{"formula": "BaSb₂O₆", "sg": "P-31m", "xc": "PET-OMat-S (machine-learned potential)", "mean lattice thermal conductivity at 300 K [W/(m K)]": 6.946, "lattice thermal conductivity across the c axis at 300 K [W/(m K)]": 8.555, "lattice thermal conductivity along the c axis at 300 K [W/(m K)]": 3.728, "mean lattice thermal conductivity at 300 K with a single isotope of each element [W/(m K)]": 6.992}
{"formula": "wurtzite ZnTe", "case": "under uniaxial strain of +2.4% in the [0001] direction", "xc": "PET-OMAD-S+D3(BJ) (machine-learned potential)", "mean lattice thermal conductivity at 300 K [W/(m K)]": 18.12, "lattice thermal conductivity across the c axis at 300 K [W/(m K)]": 17.66, "lattice thermal conductivity along the c axis at 300 K [W/(m K)]": 19.04, "mean lattice thermal conductivity at 300 K with a single isotope of each element [W/(m K)]": 18.88, "lab value": "unstrained ZnTe (F-43m): thermal conductivity 18 W/(m K) (300 K)"}
{"formula": "2H-MoSSe", "case": "under biaxial strain of +1% in the (0001) plane", "xc": "PET-MAD-S 1.6+D3(BJ) (machine-learned potential)", "mean lattice thermal conductivity at 300 K [W/(m K)]": 36.98, "lattice thermal conductivity across the c axis at 300 K [W/(m K)]": 54.57, "lattice thermal conductivity along the c axis at 300 K [W/(m K)]": 1.798, "mean lattice thermal conductivity at 300 K with a single isotope of each element [W/(m K)]": 41.15}
{"formula": "GeSi3", "sg": "P3m1", "case": "-1.6% biaxial strain in the (0001) plane", "xc": "PET-OMat-S (machine-learned potential)", "mean lattice thermal conductivity at 300 K [W/(m K)]": 67.50, "lattice thermal conductivity across the c axis at 300 K [W/(m K)]": 73.97, "lattice thermal conductivity along the c axis at 300 K [W/(m K)]": 54.55, "mean lattice thermal conductivity at 300 K with a single isotope of each element [W/(m K)]": 76.48, "lab value": "Si0.75Ge0.25 (alloy, amorphous): thermal conductivity 0.76 W/(m K) (298 K, cross-plane, sputtered film), thermal conductivity 0.76 W/(m K) (298 K, sputtered film, out-of-plane)"}
{"formula": "β-cristobalite SiO₂", "sg": "I-42d", "xc": "GGA-PBEsol", "remark": "doubtful", "mean lattice thermal conductivity at 300 K [W/(m K)]": 10.45, "lattice thermal conductivity across the c axis at 300 K [W/(m K)]": 10.83, "lattice thermal conductivity along the c axis at 300 K [W/(m K)]": 9.680, "mean lattice thermal conductivity at 300 K with a single isotope of each element [W/(m K)]": 10.46, "lab value": "SiO2 (P3221): thermal conductivity 6.2 W/(m K) (in the basal plane, at room temperature, by beam-offset frequency-domain thermoreflectance, on a single crystal); SiO2 (amorphous, vitreous silica): thermal conductivity 1.4 W/(m K) (298 K); SiO2 (α): thermal conductivity 12 W/(m K) (along c, 300 K)"}
{"formula": "antifluorite Na₂Te", "case": "under biaxial strain of -2.4% in the (001) plane", "xc": "PET-OMat-S (machine-learned potential)", "mean lattice thermal conductivity at 300 K [W/(m K)]": 3.525, "lattice thermal conductivity across the c axis at 300 K [W/(m K)]": 3.446, "lattice thermal conductivity along the c axis at 300 K [W/(m K)]": 3.684, "mean lattice thermal conductivity at 300 K with a single isotope of each element [W/(m K)]": 3.560}
{"formula": "ordered BeSe₀.₅S₀.₅", "sg": "P-4m2", "case": "(2+2) SL", "xc": "GGA-PBEsol", "mean lattice thermal conductivity at 300 K [W/(m K)]": 68.18, "lattice thermal conductivity across the c axis at 300 K [W/(m K)]": 77.77, "lattice thermal conductivity along the c axis at 300 K [W/(m K)]": 49.01, "mean lattice thermal conductivity at 300 K with a single isotope of each element [W/(m K)]": 94.50}
{"formula": "zinc-blende CdSe", "sg": "F-43m", "case": "under biaxial strain of +2.4% in the (111) plane", "xc": "PET-MAD-S 1.6+D3(BJ) (machine-learned potential)", "mean lattice thermal conductivity at 300 K [W/(m K)]": 9.400, "lattice thermal conductivity across the c axis at 300 K [W/(m K)]": 9.585, "lattice thermal conductivity along the c axis at 300 K [W/(m K)]": 9.029, "mean lattice thermal conductivity at 300 K with a single isotope of each element [W/(m K)]": 9.670, "lab value": "unstrained CdSe (P63mc): thermal conductivity 0.063 W/(cm K), or 6.3 W/(m K) (300 K); unstrained CdSe (hexagonal, P63mc): thermal conductivity 6.9 W/(m K) (single crystal, along c); unstrained CdSe (hexagonal, point group 6mm, P63mc): thermal conductivity 6.2 W/(m K) (single crystal, in the basal plane, 293 K)"}
{"formula": "TiPdSi", "sg": "F-43m", "xc": "PET-OMAD-S (machine-learned potential)", "mean lattice thermal conductivity at 300 K [W/(m K)]": 29.54, "mean lattice thermal conductivity at 300 K with a single isotope of each element [W/(m K)]": 31.83}
{"formula": "NaMgAs", "sg": "P4/nmm", "case": "under biaxial strain of -1% in the (001) plane", "xc": "PET-OMat-S (machine-learned potential)", "mean lattice thermal conductivity at 300 K [W/(m K)]": 2.311, "lattice thermal conductivity across the c axis at 300 K [W/(m K)]": 2.748, "lattice thermal conductivity along the c axis at 300 K [W/(m K)]": 1.437, "mean lattice thermal conductivity at 300 K with a single isotope of each element [W/(m K)]": 2.353}
{"formula": "antifluorite Li₂Se", "sg": "Fm-3m", "case": "external pressure of 6 GPa", "xc": "PET-OMat-S+D3(BJ) (machine-learned potential)", "mean lattice thermal conductivity at 300 K [W/(m K)]": 30.06, "mean lattice thermal conductivity at 300 K with a single isotope of each element [W/(m K)]": 37.20}
{"formula": "NaCl-type SrS", "case": "under uniaxial strain of -1.2% in the [111] direction", "xc": "PET-MAD-S 1.6+D3(BJ) (machine-learned potential)", "mean lattice thermal conductivity at 300 K [W/(m K)]": 14.40, "lattice thermal conductivity across the c axis at 300 K [W/(m K)]": 14.52, "lattice thermal conductivity along the c axis at 300 K [W/(m K)]": 14.16, "mean lattice thermal conductivity at 300 K with a single isotope of each element [W/(m K)]": 14.53}